Task: estimate the PET-MAD-S 1.6 (machine-learned potential) result for W3Ag [Pm-3m].
Answer: volume 16 Å³/atom

Task: estimate the r²SCAN result for Ba2PN3 [Cmcm].
Answer: volume 17 Å³/atom

Measurements on HgTe (F-43m) at ambient pressure find a volume of 34.01 Å³/atom (diffraction).
Q: What does Stillinger-Weber (force field) give for mercuric telluride [F-43m] (at 4 GPa)?
A: The volume is 31 Å³/atom.

Measurements on BaCdGe (P63/mmc) find a volume of 29.99 Å³/atom (diffraction).
Q: What does r²SCAN give for BaCdGe [P6_3/mmc]?
A: The volume is 31 Å³/atom.

Task: estimate the r2SCAN+rVV10 result for NaTlB2S6 [P1].
Answer: volume 21 Å³/atom

Q: What does r²SCAN give for MgRu2Si [Fm-3m]?
A: The volume is 13 Å³/atom.

Q: What does r²SCAN give for SrPtAl [P4/nmm]?
A: The volume is 23 Å³/atom.

Task: estimate the GGA-PBE result for delafossite AgLuO2.
Answer: volume 16 Å³/atom

Task: estimate the r²SCAN result for ScMgAu4 [P4/mmm].
Answer: volume 18 Å³/atom

Q: What does r²SCAN give for WSi2C3 [P3m1]?
A: The volume is 11 Å³/atom.

Task: estimate the GGA-PBEsol result for PtAsS [P2_13].
Answer: volume 17 Å³/atom

Q: What does r²SCAN give for Sc8O11 [P-1]?
A: The volume is 13 Å³/atom.

Task: estimate the GGA-PBEsol result for CaPb2AuO6 [Cmmm].
Answer: volume 15 Å³/atom

Q: What does r²SCAN give for Tl2TeI2Cl4 [I4/m]?
A: The volume is 34 Å³/atom.

Task: estimate the r²SCAN result for Re3Co [P63/mmc].
Answer: volume 14 Å³/atom

Measurements on unstrained BaS (Fm-3m) find a volume of 32.58 Å³/atom (diffraction).
Task: estimate the PET-OMat-S (machine-learned potential) result for rock-salt BaS [Fm-3m] (-0.75% biaxial strain in the (111) plane).
Answer: volume 33 Å³/atom